| formula | space group | functional | volume per atom [Å3/atom] | lab value |
|---|---|---|---|---|
| C₁₁H₈N₂ | P1̄ | r2SCAN+rVV10 | 9.9 | volume = 10.83 Å³/atom (296 K, diffraction) |